{"formula": "AlAs", "case": "temperature: 300", "xc": "self-consistent phonons (a learned potential corrected by r2SCAN, on DFT's structure as the potential relaxed it when warm)", "lowest static phonon frequency in the supercell at 300 K (SCPH, r2SCAN-corrected potential) [cm⁻¹]": 55, "static-limit frequency of the lowest-lying mode that doubles the unit cell, from SCPH at 300 K with a machine-learned potential corrected to the r2SCAN level [cm⁻¹]": 78, "static frequency of the lowest Γ-point optical phonon at 300 K from SCPH with an r2SCAN-corrected potential [cm⁻¹]": 349, "static frequency of the softest zone-centre optic mode, when that mode is polar, from SCPH at 300 K using an r²SCAN-corrected interatomic potential [cm⁻¹]": 349, "lattice anharmonicity σ for thermal plus zero-point displacements at 300 K by SCPH with an r2SCAN-corrected machine-learning force field": 0.17, "volume at 300 K from SCPH with an r2SCAN-corrected machine-learned potential [Å³/atom]": 23.03, "measured": "volume 22.67 Å³/atom (diffraction)"}